DFT results

When bismuth telluride (Bi2Te3) [Fmm2, no. 42] is calculated with r2SCAN+rVV10 (remark: has imaginary modes; without LO-TO splitting), the top optical phonon is 147 cm⁻¹. As measured, Bi2Te3 (rhombohedral, R-3m) has a highest zone-centre phonon of 133 cm⁻¹ (300 K, Raman).